We ran LDA on Re in Fm-3m and found that its Hill-averaged Poisson ratio is 0.284, its speed of sound (longitudinal, polycrystalline) is 5.641 km/s, its aggregate shear-wave velocity VS is 3.099 km/s and its Debye temperature derived from elastic moduli is 422.9 K. In experiments on Re (P63/mmc), the longitudinal speed of sound is 5.36 km/s (298 K), the transverse speed of sound is 2.89 km/s (ultrasonic) and the Debye temperature is 430 K (compiled low-temperature limit). In experiments on Re (hcp, P63/mmc), the Poisson's ratio is 0.29 (298 K). When B1 rubidium fluoride is calculated with LDA, the Hill-averaged Poisson ratio is 0.312, the speed of sound (longitudinal, polycrystalline) is 3.792 km/s, the aggregate shear-wave velocity VS is 1.984 km/s and the Debye temperature derived from elastic moduli is 241.5 K. Experiment gives it a Poisson's ratio of 0.276 (298.15 K), a longitudinal speed of sound of 3.416 km/s (rock salt, 295 K, Hill average of single-crystal constants, ultrasonic pulse), a transverse speed of sound of 1.828 km/s (rock salt, 295 K, Hill average of single-crystal constants, ultrasonic pulse) and a Debye temperature of 216 K (NaCl structure, 298 K, from Debye-Waller factors, X-ray/neutron diffraction or Mossbauer). We ran PBEsol on sulvanite copper niobium selenide in No. 215 and found that its Hill-averaged Poisson ratio is 0.240, its speed of sound (longitudinal, polycrystalline) is 3.568 km/s, its aggregate shear-wave velocity VS is 2.087 km/s and its Debye temperature derived from elastic moduli is 246.3 K. When orthorhombic ordered PdGe0.5Si0.5 in No. 25 is calculated with PBEsol, the Hill-averaged Poisson ratio is 0.366, the speed of sound (longitudinal, polycrystalline) is 4.982 km/s, the aggregate shear-wave velocity VS is 2.291 km/s and the Debye temperature derived from elastic moduli is 313.9 K.